First-principles data

| Crystal | Symmetry | Case | Method | Remark | Result | observed |
|---|---|---|---|---|---|---|
| (111) NaCl-type gallium(II) telluride surface | - | - | r2SCAN | - | surface energy 0.18 J/m² | - |
| Ba4O3 | R-3m | - | r2SCAN+rVV10 | - | electrons outside the atoms per formula unit 0.17 | - |
| BiMg2HfO6 | R3 | - | r2SCAN | - | energy above hull 77 meV/atom; cohesive energy 5.50 eV/atom; density 7.39 g/cm³; formation energy with spin-orbit coupling -2.534 eV/atom | - |
| BaBiBS4 | C2/m | electrons | r2SCAN with spin–orbit coupling | - | Seebeck coefficient at 300 K (doping 1e+18 per cm³) -649 μV/K; Seebeck coefficient at 300 K (doping 1e+19 per cm³) -450 μV/K; Seebeck coefficient at 300 K (doping 1e+20 per cm³) -252 μV/K; Seebeck coefficient at 300 K (doping 1e+21 per cm³) -74 μV/K | - |
| CuHg2AlS4 | I-4 | - | HSE06 | - | computed band gap 1.34 eV | - |
| a-HfAlSiZrON (16.3 at.% Hf, 10.8 at.% Al, 6.3 at.% Si, 3.7 at.% Zr, 50.9 at.% O and 11.9 at.% N) | - | - | r2SCAN+rVV10 | a learned potential made the glass | density 6.28 g/cm³ | - |
| Sr4NiO6 | R-3c | - | r2SCAN+U | without LO-TO splitting | highest zone-center phonon 520 cm⁻¹ | - |
| (10-1) Sc2Se2S surface | C2/m | top layer Sc2Se2S, then Sc2Se2S, from the bulk band edges | r2SCAN | - | surface electron affinity 4.55 eV | - |
| KEuGe2O6 | C2/c | - | r2SCAN shifted to the HSE06 gap | - | refractive index at 589 nm (at 20° from c) 1.72; refractive index at 589 nm (along b) 1.75; refractive index at 589 nm (at 32° from a) 1.76 | - |
| (001) Au3Ag7 surface | C2/m | slab thickness = 14.3 Å | PBEsol | - | surface energy 1.26 J/m² | - |
| Ag3SnF7 | R3m | - | BEEF-vdW | - | onset of strong absorption (10 per μm) 3.665 eV; reflectance at 589 nm 9.236 %; refractive index at 589 nm 1.862; extinction coefficient at 589 nm 0.119; refractive index at 193 nm 1.767; extinction coefficient at 193 nm 0.369 | - |
| Fm-3m CaSe(100) with a F-43m GaSb(100) overlayer, coincidence cell 2 | - | - | r2SCAN+rVV10 | - | work of separation 0.670 J/m²; shortest distance across 2.69 Å; interface dipole 1.15 eV | - |
| Y6Mg23S | Fm-3m | - | r2SCAN | - | field gradient Vzz (Y) 1.99 ×10²¹ V/m²; field gradient's asymmetry (Y) 0.00; field gradient Vzz (S) 0.00 ×10²¹ V/m² | - |
| Ba3ScZr2O9 | P-3m1 | - | HSE06 | - | computed band gap 0.00 eV | - |
| F-43m YNiSb(110) with a R-3m KBiS2(10-14) overlayer | - | - | r2SCAN+rVV10 | - | work of separation 1.31 J/m²; shortest distance across 2.30 Å | - |
| CaZn11Si | C2/m | - | r2SCAN | - | formation energy -0.09 eV per atom | - |
| C6H14O5 | C2 | at 1.5 GPa | rVV10 | - | volume 7.2 Å³ per atom | C6H14O5 (C2) at ambient pressure: volume 7.92 Å³/atom (296 K, diffraction) |
| Ca2Zr3O8 | C2/m | - | r2SCAN | - | shear modulus 52 GPa; Young's modulus 136 GPa | - |
| P6_3/mmc InGaO3(11-20) with a Fm-3m LiI(100) overlayer | - | - | r2SCAN+rVV10 | - | work of separation 1.12 J/m²; shortest distance across 1.90 Å; interface dipole 0.26 eV | - |
| MgGaVO4 | P4_122 | - | r2SCAN+U | - | hole mass (in the ab plane) 20 m_e; hole mass (along c) 6.5 m_e | - |
| Zn2Si2AsP3 | C2 | O_As center, at the chemical potential limit most favorable to the defect | r2SCAN with HSE06 band edges | - | formation energy with Fermi level in mid gap 2.08 eV | - |
| Sr(AsF6)F | P-1 | - | r2SCAN | - | elastic constant (C44) 24.1 GPa; elastic constant (C55) 9.0 GPa; elastic constant (C66) 14.9 GPa; elastic constant (C14) 2.9 GPa; elastic constant (C15) 3.0 GPa; elastic constant (C16) 4.1 GPa | - |
| I-4 Cu2ZnGeTe4(001) with a P-6m2 WC(10-10) overlayer | - | - | r2SCAN+rVV10 | - | shortest distance across 2.03 Å; interface dipole 0.29 eV | - |
| LaZnSi | P-6m2 | - | r2SCAN | - | resistivity times mean free path, ρλ (in the basal plane) 17.28 10⁻¹⁶ Ω m²; resistivity times mean free path, ρλ (along c) 21.44 10⁻¹⁶ Ω m² | - |
| Pb3HgSe2Te2 | Amm2 | - | HSE06 | - | onset of strong absorption (10 per μm) 1.782 eV; reflectance at 589 nm 47.43 %; refractive index at 589 nm 5.091; extinction coefficient at 589 nm 1.278; refractive index at 193 nm 1.244; extinction coefficient at 193 nm 1.659 | - |
| Sr3LaZnRuO8 | Amm2 | - | HSE06 | - | electronic permittivity 4.53; refractive index 2.13; birefringence 0.037; reflectance below the gap 0.130; electronic polarisability 25.0 Å³ per formula unit | - |
| CoSn(BO3)2 | R-3 | 300 K | r2SCAN+U | - | frequency below which heat is carried (50%) 93 cm-1; frequency below which heat is carried (90%) 208 cm-1 | - |
| MoPd3Si5 | P3m1 | - | r2SCAN | - | volume 16.2 Å³ per atom | - |
| Sr5Sn2P6 | Pbam | free holes | r2SCAN with spin–orbit coupling | The undoped crystal's own electrons and holes change the coefficient by 10 μV/K or more up to 10¹⁸ per cm³ at 600 K and up to 10¹⁹ at 900 K, and the second set's often at heavier doping and lower temperature too. Those values hang on the gap, and on giving electrons and holes the same relaxation time. r2SCAN usually makes a gap too narrow. HSE06 gives these bands a gap of 1.02 eV | Seebeck coefficient at 600 K (doping 1e+18 per cm³) 604 μV/K; Seebeck coefficient at 600 K (doping 1e+19 per cm³) 424 μV/K; Seebeck coefficient at 600 K (doping 1e+20 per cm³) 226 μV/K; Seebeck coefficient at 600 K (doping 1e+21 per cm³) 53 μV/K | - |
| Rb2Ti(PO4)2 | P-3 | - | r2SCAN | - | electrons per atom (filled shells, Rb 4p) 6.0; band centre from the valence band top (filled shells, Rb 4p) -8.59 eV; electrons per atom (filled shells, Ti 3d) 1.9; band centre from the valence band top (filled shells, Ti 3d) -3.77 eV; electrons per atom (filled shells, P 3p) 1.0; band centre from the valence band top (filled shells, P 3p) -4.76 eV | - |
| HfNb5C6 | C2/m | (10-1) surface | r2SCAN | - | surface energy 1.64 J/m² | - |
| BaNiGe | C2/m | - | r2SCAN | - | resistivity times mean free path along worst axis 39.1 ×10⁻¹⁶ Ω m² | - |